How well do first-principles methods describe cubic UO2?

Cohesive energy: calculated: DFT-r2SCAN 7.39 eV/atom; r2SCAN+rVV10 7.59 eV/atom | lab: 7.3 eV per atom (heat of atomization of crystalline solid); 7.303 eV per atom (heats of formation)
Electronic dielectric constant: calculated: r2SCAN+U shifted to the HSE06 gap 5.03 | lab: 5.1 (optical reflectivity); 5.2 (295 K, infrared ellipsometry)
Band gap: calculated: optB88-vdW 0.00 eV; DFT-PBE 0.00 eV; PBE0 3.25 eV; DFT (LDA) 0.00 eV; HSE06, corrected for spin-orbit coupling 2.33 eV; r2SCANh, on the r2SCAN+U structure 1.77 eV; optB86b-vdW 0.00 eV; DFT-HSE06 2.44 eV; DFT-r2SCAN 0.41 eV; r2SCAN+D4 0.40 eV; DFT-PBEsol 0.00 eV; BLYP 0.00 eV; vdW-DF-cx 0.00 eV; BEEF-vdW 0.00 eV | lab: 2.0 eV (fluorite); 1.87 eV (approximate value); 2.1 eV (fluorite (cubic), single crystal, spectroscopic ellipsometry)
C11: calculated: DFT (LDA) 418 GPa; rev-vdW-DF2 384 GPa; DFT-r2SCAN 371 GPa; DFT-PBE 372 GPa; revPBE 358 GPa; r2SCAN0 411 GPa; optB86b-vdW 386 GPa; BLYP 356 GPa; r2SCAN+rVV10 376 GPa; HSEsol 411 GPa; r2SCAN+U 379 GPa; revTPSS 367 GPa; vdW-DF3-opt2 387 GPa; DFT-PBEsol 398 GPa | lab: 396 GPa (cubic, single crystal, 298 K); 389 GPa (uraninite, 298 K); 389.3 GPa (experiment of Fritz); 390 GPa (fluorite, single crystal, 298 K)
C12: calculated: r2SCAN+rVV10 118 GPa; DFT (LDA) 146 GPa; DFT-PBE 114 GPa; rev-vdW-DF2 124 GPa; r2SCAN+D3 117 GPa; DFT-r2SCAN 114 GPa; r2SCANh 120 GPa; DFT-PBEsol 133 GPa; r2SCAN+U 117 GPa; vdW-DF3-opt2 126 GPa; B3LYP 110 GPa; revPBE+D3 118 GPa; optB88-vdW 121 GPa; revTPSS 125 GPa | lab: 121 GPa (single crystal, 300 K)
Transverse speed of sound: calculated: r2SCAN+U 2.82 km/s | lab: 2841.8 m/s, or 2.8418 km/s